DFT results

NiAs-type MnSe [P63/mmc] by r²SCAN -> isochoric heat capacity (50 K) 18.4 J/(mol K), isochoric heat capacity (100 K) 36.6 J/(mol K), isochoric heat capacity (200 K) 46.0 J/(mol K), isochoric heat capacity (298 K) 48.0 J/(mol K), isochoric heat capacity (600 K) 49.4 J/(mol K), isochoric heat capacity (1000 K) 49.8 J/(mol K); vs experiment: MnSe (Fm-3m): heat capacity = 51 J/(mol K) (298.15 K, evaluated compilation)
F6K2Pd [P-3m1] by r²SCAN -> isochoric heat capacity (50 K) 54.9 J/(mol K), isochoric heat capacity (100 K) 111.6 J/(mol K), isochoric heat capacity (200 K) 166.5 J/(mol K), isochoric heat capacity (298 K) 190.8 J/(mol K), isochoric heat capacity (600 K) 214.2 J/(mol K), isochoric heat capacity (1000 K) 220.5 J/(mol K)
BiCu6O8 [Fm-3m] by r²SCAN -> isochoric heat capacity (50 K) 46 J/(mol K), isochoric heat capacity (100 K) 123 J/(mol K), isochoric heat capacity (200 K) 240 J/(mol K), isochoric heat capacity (298 K) 298 J/(mol K), isochoric heat capacity (600 K) 352 J/(mol K), isochoric heat capacity (1000 K) 366 J/(mol K)
CaCu5-type SrCu5 [P6/mmm] by r²SCAN -> isochoric heat capacity (50 K) 51.0 J/(mol K), isochoric heat capacity (100 K) 106.2 J/(mol K), isochoric heat capacity (200 K) 136.2 J/(mol K), isochoric heat capacity (298 K) 143.4 J/(mol K), isochoric heat capacity (600 K) 148.2 J/(mol K), isochoric heat capacity (1000 K) 148.8 J/(mol K)
Ca2Ga2O2Se3 [P-3m1] by r2SCAN+rVV10 -> isochoric heat capacity (50 K) 49.5 J/(mol K), isochoric heat capacity (100 K) 119.7 J/(mol K), isochoric heat capacity (200 K) 180.0 J/(mol K), isochoric heat capacity (298 K) 199.8 J/(mol K), isochoric heat capacity (600 K) 216.9 J/(mol K), isochoric heat capacity (1000 K) 221.4 J/(mol K)
B2F8Zn [C2/c] by r2SCAN+rVV10 -> isochoric heat capacity (50 K) 48 J/(mol K), isochoric heat capacity (100 K) 94 J/(mol K), isochoric heat capacity (200 K) 152 J/(mol K), isochoric heat capacity (298 K) 188 J/(mol K), isochoric heat capacity (600 K) 241 J/(mol K), isochoric heat capacity (1000 K) 261 J/(mol K)
CCs2O3 [P21/c] by r²SCAN -> isochoric heat capacity (50 K) 57.6 J/(mol K), isochoric heat capacity (100 K) 83.4 J/(mol K), isochoric heat capacity (200 K) 99.0 J/(mol K), isochoric heat capacity (298 K) 109.2 J/(mol K), isochoric heat capacity (600 K) 130.8 J/(mol K), isochoric heat capacity (1000 K) 141.0 J/(mol K); vs experiment: heat capacity = 123.9 J/(mol K) (298.15 K, evaluated compilation)
AlTe [P63/mmc] by r2SCAN+rVV10 -> isochoric heat capacity (50 K) 17.4 J/(mol K), isochoric heat capacity (100 K) 29.6 J/(mol K), isochoric heat capacity (200 K) 41.8 J/(mol K), isochoric heat capacity (298 K) 45.8 J/(mol K), isochoric heat capacity (600 K) 48.8 J/(mol K), isochoric heat capacity (1000 K) 49.4 J/(mol K)
ordered SnTe0.5Se1.5 [Pm] by r2SCAN+rVV10 -> isochoric heat capacity (50 K) 31.2 J/(mol K), isochoric heat capacity (100 K) 56.4 J/(mol K), isochoric heat capacity (200 K) 69.3 J/(mol K), isochoric heat capacity (298 K) 72.3 J/(mol K), isochoric heat capacity (600 K) 74.1 J/(mol K), isochoric heat capacity (1000 K) 74.7 J/(mol K)
antiperovskite Sc3InN [Pm-3m] by r²SCAN -> isochoric heat capacity (50 K) 19.0 J/(mol K), isochoric heat capacity (100 K) 57.0 J/(mol K), isochoric heat capacity (200 K) 94.5 J/(mol K), isochoric heat capacity (298 K) 109.0 J/(mol K), isochoric heat capacity (600 K) 120.5 J/(mol K), isochoric heat capacity (1000 K) 123.0 J/(mol K)
Ba3B2Se6 [C2/m] by r2SCAN+rVV10 -> isochoric heat capacity (50 K) 124 J/(mol K), isochoric heat capacity (100 K) 185 J/(mol K), isochoric heat capacity (200 K) 226 J/(mol K), isochoric heat capacity (298 K) 244 J/(mol K), isochoric heat capacity (600 K) 264 J/(mol K), isochoric heat capacity (1000 K) 271 J/(mol K)
double perovskite La2NiO6Pt by r2SCAN+U -> isochoric heat capacity (50 K) 37 J/(mol K), isochoric heat capacity (100 K) 93 J/(mol K), isochoric heat capacity (200 K) 166 J/(mol K), isochoric heat capacity (298 K) 202 J/(mol K), isochoric heat capacity (600 K) 235 J/(mol K), isochoric heat capacity (1000 K) 244 J/(mol K)
O6Sr2TaV [I4/m] by r2SCAN+U -> isochoric heat capacity (50 K) 36 J/(mol K), isochoric heat capacity (100 K) 92 J/(mol K), isochoric heat capacity (200 K) 163 J/(mol K), isochoric heat capacity (298 K) 198 J/(mol K), isochoric heat capacity (600 K) 233 J/(mol K), isochoric heat capacity (1000 K) 243 J/(mol K)
FeLa2O7Sb [Imma] by r2SCAN+U -> isochoric heat capacity (50 K) 34 J/(mol K), isochoric heat capacity (100 K) 94 J/(mol K), isochoric heat capacity (200 K) 178 J/(mol K), isochoric heat capacity (298 K) 219 J/(mol K), isochoric heat capacity (600 K) 257 J/(mol K), isochoric heat capacity (1000 K) 268 J/(mol K)
CaIn2O6Ti [R3] by r²SCAN -> isochoric heat capacity (50 K) 26 J/(mol K), isochoric heat capacity (100 K) 77 J/(mol K), isochoric heat capacity (200 K) 156 J/(mol K), isochoric heat capacity (298 K) 196 J/(mol K), isochoric heat capacity (600 K) 234 J/(mol K), isochoric heat capacity (1000 K) 243 J/(mol K)
BiTaF8 [P21/m] by r2SCAN+rVV10 -> isochoric heat capacity (50 K) 61 J/(mol K), isochoric heat capacity (100 K) 119 J/(mol K), isochoric heat capacity (200 K) 181 J/(mol K), isochoric heat capacity (298 K) 210 J/(mol K), isochoric heat capacity (600 K) 237 J/(mol K), isochoric heat capacity (1000 K) 245 J/(mol K)
O7RuSm3 [Amm2] by r²SCAN -> isochoric heat capacity (50 K) 42 J/(mol K), isochoric heat capacity (100 K) 98 J/(mol K), isochoric heat capacity (200 K) 178 J/(mol K), isochoric heat capacity (298 K) 219 J/(mol K), isochoric heat capacity (600 K) 257 J/(mol K), isochoric heat capacity (1000 K) 268 J/(mol K)
α-Al2O3 [R-3c] by r²SCAN -> isochoric heat capacity (50 K) 1.5 J/(mol K), isochoric heat capacity (100 K) 13.0 J/(mol K), isochoric heat capacity (200 K) 51.0 J/(mol K), isochoric heat capacity (298 K) 78.5 J/(mol K), isochoric heat capacity (600 K) 109.5 J/(mol K), isochoric heat capacity (1000 K) 119.0 J/(mol K); vs experiment: heat capacity = 79 J/(mol K) (298.15 K, evaluated compilation)
FeNiO12Ta4 [Cmmm] by r2SCAN+U -> isochoric heat capacity (50 K) 54 J/(mol K), isochoric heat capacity (100 K) 140 J/(mol K), isochoric heat capacity (200 K) 270 J/(mol K), isochoric heat capacity (298 K) 340 J/(mol K), isochoric heat capacity (600 K) 414 J/(mol K), isochoric heat capacity (1000 K) 436 J/(mol K)
Al2Cs2O9P2 [P-1] by r²SCAN -> isochoric heat capacity (50 K) 76 J/(mol K), isochoric heat capacity (100 K) 129 J/(mol K), isochoric heat capacity (200 K) 201 J/(mol K), isochoric heat capacity (298 K) 250 J/(mol K), isochoric heat capacity (600 K) 324 J/(mol K), isochoric heat capacity (1000 K) 354 J/(mol K)
V2OF4 [C2/c] by r2SCAN+U -> isochoric heat capacity (50 K) 16.1 J/(mol K), isochoric heat capacity (100 K) 56.0 J/(mol K), isochoric heat capacity (200 K) 114.8 J/(mol K), isochoric heat capacity (298 K) 141.4 J/(mol K), isochoric heat capacity (600 K) 165.2 J/(mol K), isochoric heat capacity (1000 K) 170.8 J/(mol K)
alpha-O4SiTh by r²SCAN -> isochoric heat capacity (50 K) 15.0 J/(mol K), isochoric heat capacity (100 K) 43.2 J/(mol K), isochoric heat capacity (200 K) 82.2 J/(mol K), isochoric heat capacity (298 K) 105.0 J/(mol K), isochoric heat capacity (600 K) 133.8 J/(mol K), isochoric heat capacity (1000 K) 143.4 J/(mol K)
K2Cu(CO3)2 [Fdd2] by r²SCAN -> isochoric heat capacity (50 K) 52 J/(mol K), isochoric heat capacity (100 K) 106 J/(mol K), isochoric heat capacity (200 K) 155 J/(mol K), isochoric heat capacity (298 K) 184 J/(mol K), isochoric heat capacity (600 K) 232 J/(mol K), isochoric heat capacity (1000 K) 255 J/(mol K)
BiCu2LaO2S2 [P4mm] by r²SCAN -> isochoric heat capacity (50 K) 64.0 J/(mol K), isochoric heat capacity (100 K) 114.4 J/(mol K), isochoric heat capacity (200 K) 163.2 J/(mol K), isochoric heat capacity (298 K) 180.8 J/(mol K), isochoric heat capacity (600 K) 194.4 J/(mol K), isochoric heat capacity (1000 K) 197.6 J/(mol K)